Calculated properties

Q: What does optB88-vdW give for orthorhombic BaMgAl2Si in No. 44?
A: The calculated E_gap is 0.00 eV.

Task: estimate the r2SCAN shifted to the HSE06 gap result for tetragonal AlN in No. 136.
Answer: n_o(589 nm) 2.01 and refractive index at 589 nm for light polarized along c 1.98
In the lab, AlN (P63mc) shows a refractive index of 2.2 (at 400 nm, in the basal plane, 300 K). In the lab, AlN (hexagonal, P63mc) shows a refractive index of 2.2 (single crystal, at 589 nm, along c).

Task: estimate the r2SCAN result for triclinic ZnGa2Se3S in No. 1.
Answer: high-frequency relative permittivity 6.43, ionic dielectric constant 3.09, index of refraction 2.54, linear birefringence 0.038, R (below E_g) 0.189 and optical polarizability 25.2 Å³ per formula unit

Q: What does r2SCAN+rVV10 shifted to the HSE06 gap give for triclinic (C6H12N10)Cl2 in No. 2?
A: The calculated energy difference ΔE (absorption onset minus band gap) is 0.17 eV, the optical absorption edge at 10 μm⁻¹ (direct transitions only) is 3.18 eV, the coefficient of direct absorption for 589 nm light is 0.00 per μm and the theoretical maximum power conversion efficiency of a 0.5 μm thick solar cell from direct absorption is 2.7 %.

Q: What does r2SCAN give for orthorhombic Hf3PN6 in No. 36?
A: The elastic stiffness constant C11 is 433 GPa, the elastic stiffness constant C12 is 93.8 GPa, the elastic stiffness constant C13 is 152 GPa, the elastic stiffness constant C22 is 367 GPa, the elastic stiffness constant C23 is 141 GPa and the elastic stiffness constant C33 is 437 GPa.

Task: estimate the HSE06 result for F on S's site in SrIn2S4 in Fddd (site 32h at 0.0 0.09 0.5) (remark: further charges may be stable).
Answer: transition level (−1/+1) above E_v 2.52 eV and transition level (−1/+1) below E_c 0.70 eV

Q: What does HSE06 give for the (101) surface of monoclinic CdZn2Te3 in No. 9 (Te termination above CdZn2Te, from the bulk band edges)?
A: The surface ionisation energy is 5.65 eV.

Task: estimate the HSE06 result for B20 FeGe.
Answer: spin moment of iron 2.89 μB
As measured, it has an ordered moment of 1 μB (for Fe).

Task: estimate the HSE06 result for orthorhombic Mg5Te4S in No. 71.
Answer: calculated E_g^dir 0.94 eV

Task: estimate the r2SCAN+U+rVV10 result for MnFeSiO4 in Pnma.
Answer: maximum on-site magnetic moment 4.24 μB, J_s 0.00 T and lowest energy among non-FM spin configurations, referenced to FM -24 meV per magnetic atom

Task: estimate the DD-RSH-CAM result for a lanthanum-on-barium substitution (La(Ba)) in orthorhombic BaYCuSe3 in No. 63 (remark: further charges may be stable).
Answer: donor level (0/+1) above E_v 2.13 eV and donor level (0/+1) below E_c 0.04 eV

Task: estimate the r2SCAN result for rhombohedral Sc4IrPd2Zn in No. 166.
Answer: enthalpy of formation -0.85 eV atom⁻¹